Ti₂Rh [I4/mmm], Ga_Rh, 1 out of 9 / r2SCAN+SOC / D(E) averaged from about 0.4 eV below to about 0.4 eV above E_F: 0.593 states/eV per atom
Y₃CuAl₃ [P-1], Ge_Al (next to 2 Al), 1 out of 12 / HSE / D(E) averaged from about 0.4 eV below to about 0.4 eV above E_F: 0.562 states/eV per atom
beta-Fe₂PO₅ / r²SCAN (remark: not the ground state) / D(E) averaged from about 0.4 eV below to about 0.4 eV above E_F: 0.143 states/eV per atom / spin polarization near the Fermi level: -99.85 % / maximum spin magnetic moment on a single atom: 3.970 μ_B [expt.: Fe2PO5 (Pnma): ordered moment = 4.22 μB (for Fe, the larger of two iron sites, at 12.1 K)]
La₂Rh₄AlGe₃ [P-4m2], Alᵢ (q = 0), cell size N_atoms = 30 / r²SCAN / D(E) averaged from about 0.4 eV below to about 0.4 eV above E_F: 0.494 states/eV per atom